According to SevenNet-l3i5 (machine-learned potential), antifluorite disodium selenide has a heat of formation of -1.08 eV atom⁻¹. Measurements on it find a formation enthalpy of -343.2 kJ/mol.
According to r2SCAN, Li4Si (space group I4/m, #87) has a net magnetization of 0.00 Bohr magnetons per atom.
At the r2SCAN level, indium metal (In) (space group I4/mmm, #139) shows a volume per atom of 26.3 Å³ per atom. As measured, it has a volume of 26.02 Å³/atom (diffraction).
At the r2SCAN level, SrS4O13 (space group P1, #1) shows a clamped-ion dielectric permittivity ε(∞) of 2.17, a lowest zone-centre optical mode frequency of 37 cm⁻¹, a highest Γ-point phonon frequency including LO–TO splitting of 1490 cm⁻¹, a summed width of the hyperbolic frequency windows of 470 cm⁻¹ and a frequency of the softest polar mode of 120 cm⁻¹.
At the PBEsol level, HfZrCO (space group P4/mmm, #123) (lattice fixed to that of HfZrCN) shows a phonon-limited basal-plane resistivity at 300 K of 21.26 uOhm cm, a ρc (phonon-limited, 300 K) of 19.41 uOhm cm, a λ of 0.829 and an electron mean free path at 300 K of 4.688 nm.
At the r2SCAN level, CaIr2In7 (space group I4/mmm, #139) shows a crystal density of 8.95 g/cc, a signed distance to the hull of all other phases (positive above) of 33 meV/atom, a cohesion energy of 3.67 eV atom⁻¹ and a DOS at the Fermi level of 0.54 per eV per atom.
At the r²SCAN+rVV10 level, CdSi5P5Cl2 (space group P3m1) shows a crystal density of 2.87 g/cc, a signed distance to the hull of all other phases (positive above) of 22 meV/atom and a cohesion energy of 3.96 eV atom⁻¹.
At the r2SCAN level, LaCrS3 (space group Pnma, #62) shows a heat of formation of -1.80 eV atom⁻¹.
At the PBE+U level, Cl substituting for O in TiO2-II (space group Pbcn) (1 in 16) shows a net spin magnetisation per cell of 1 Bohr magnetons and a maximum site-projected spin moment of 0.560 Bohr magnetons.
According to r2SCAN, LiNbO3-type zinc metatitanate has a hydrostatic piezoelectric coefficient dh of 8.8 pC/N, a minimum principal converse piezoelectric coefficient d with the field along the polar axis of -1.1 pC/N, a max. piezoelectric shear coefficient d_shear of 38.5 pC/N and a maximum thickness-shear mode (TSM) coupling k² of 18.8 %.
At the PBE level, the (100) surface plane of osbornite (titanium mononitride) shows an activation energy for dissociative chemisorption of gaseous H2 (PBE) of 0.83 eV, a transition-state energy for H2 dissociation (PBE) of 0.83 eV and a PBE energy of H2 fragments co-adsorbed on neighbouring sites of 0.79 eV.
At the HSE06 level, gallium antimonate (GaSbO4) (space group P-42_1m, #113) shows a theoretical min. direct gap of 3.12 eV, a crystal density of 6.59 g/cc and a signed distance to the hull of all other phases (positive above) of -101 meV/atom. Measurements on GaSbO4 (tetragonal, P42/mnm) find a density of 6.57 g/cm³ (powder, from lattice parameters, X-ray density).
According to r2SCAN, Na3AgBi2O6 (space group C2, #5) has a crystal density of 6.90 g/cc and a cohesion energy of 3.58 eV atom⁻¹.
According to r2SCAN, La3O3(BO3) (space group Amm2, #38) has a crystal density of 5.46 g/cc, a signed distance to the hull of all other phases (positive above) of 72 meV/atom and a cohesion energy of 6.93 eV atom⁻¹.
According to r²SCAN, from the optical spectrum, HfSiS (space group P4/nmm, #129) has a plasma frequency ωp of the free electrons of 2.82 eV.
At the r²SCAN+rVV10 level, ZrP2S6 (space group P4_2/m, #84) shows a heat of formation of -0.80 eV atom⁻¹.